* ZrTa3Ga2 [Fmm2], hafnium substitutional on tantalum (HfTa) (next to 4 Ga, 8 Ta and 3 Zr), 1 out of 18: r2SCAN lattice parameter a 5.169 Å, lattice parameter b 9.102 Å, lattice parameter c 8.966 Å, mean distance between the dopant and its 15 nearest neighbours 3.126 Å, relative change in mean atomic volume 0.556 %
* AgHgSBr [Pmma], phosphorus substitutional on sulfur (PS), 1 out of 8: r2SCAN lattice parameter a 10.10 Å, lattice parameter b 4.467 Å, lattice parameter c 9.761 Å, mean distance between the dopant and its 4 nearest neighbours 2.402 Å, relative change in mean atomic volume 1.283 %
* Rb2TeBr4I2 [C2/m]: r2SCAN lattice parameter a 13.78 Å, lattice parameter b 7.829 Å, lattice parameter c 7.988 Å, crystal density 4.091 g/cm³, average nearest-neighbor distance 2.975 Å, β (conventional cell) 124.8 °
* YNiAl [P-62m]: B3LYP lattice parameter a 7.048 Å, lattice parameter c 3.890 Å; vs observed: a = 7.045, c = 3.845 Å (hexagonal ZrNiAl type, 300 K, powder XRD)